At the PBEsol level, wurtzite BP in P63mc shows a softest optical mode frequency at q = 0 (negative if unstable) of 209.6 cm⁻¹, an average lattice thermal conductivity at room temperature of 433.2 W m-1 K-1, a lattice thermal conductivity perpendicular to the c axis at room temperature of 465.9 W m-1 K-1, a lattice thermal conductivity κ_L along c at room temperature of 367.7 W m-1 K-1 and a directionally averaged lattice thermal conductivity at room temperature without isotope scattering of 473.4 W m-1 K-1. In the lab, BP (F-43m) shows a thermal conductivity of 350 W/(m K) (300 K). In the lab, BP (zincblende, F-43m) shows a thermal conductivity of 4.6 W/(cm K). According to r2SCAN, averaged at 300 K, GeSb2O6 in #149 has an average hole effective mass of 0.57 m₀. According to PBEsol, vanadium trialuminide in #139 (in the TaAl3 lattice) has a mean distance to the closest neighbouring atom of 2.708 Å and an average distance from the V site to its 12 nearest neighbors of 2.810 Å. At the PBEsol level, LiHgN in F-43m shows a crystallographic density D_x of 9.214 g/cm³, a mean distance to the closest neighbouring atom of 2.349 Å, a unit-cell parameter a of 5.426 Å and an average distance from the Hg site to its 4 nearest neighbors of 2.349 Å.